LiTlSe2 [No. 122], (103) face / DFT-r2SCAN / surface energy 0.40 J/m²
AgUF6 [No. 132] / r²SCAN+U / calculated band gap 2.44 eV
Si4C3Ge [No. 25], under an applied pressure of 3 GPa / DFT-PBEsol / volume 12.0 Å³ per atom
MgCd3Te4 [No. 121], Te-on-Cd antisite defect, Wyckoff position 4d (0, 0.5, 0.25), growth conditions most favorable for the defect / r²SCAN+rVV10 with HSE06 band edges / formation energy with Fermi level in mid gap 1.64 eV
calcite-type gallium borate [No. 167] / DFT-HSE06 / calculated band gap 6.26 eV
C10H7F3O3 [P-1] / r²SCAN+rVV10 / energy above hull 261 meV/atom / cohesive energy 5.12 eV/atom / density 1.74 g/cm³
Ba4SrSn5O15 [R-3m] / DFT-r2SCAN / calculated band gap 1.68 eV
NbPtSi [No. 62], neutral Si vacancy, Si-rich regime / DFT-r2SCAN / unrelaxed formation energy 2.57 eV / change of net moment 0.0 μB
CrNi6In [No. 123] / DFT-r2SCAN / states at the Fermi level 0.99 per eV per atom
Al7N2P5 [No. 160] / DFT-PBEsol / lowest optical phonon at the zone centre (negative if imaginary) 54.59 cm⁻¹
FeS (iron(II) sulfide) [No. 67] / r²SCAN+rVV10 / mean phonon frequency 231 cm-1 / Debye temperature of the mean phonon frequency 443 K / widest phonon gap 68 cm-1 / zero point energy 42.9 meV/atom / isochoric specific heat at 298 K 0.504 J/(g K) [experiment: FeS (P4/nmm): Debye temperature 253.7 K (single crystal, calorimetric, T^3 term of heat capacity)]
Pd3Au2Ge [No. 65] / DFT-HSE06 / calculated band gap 0.00 eV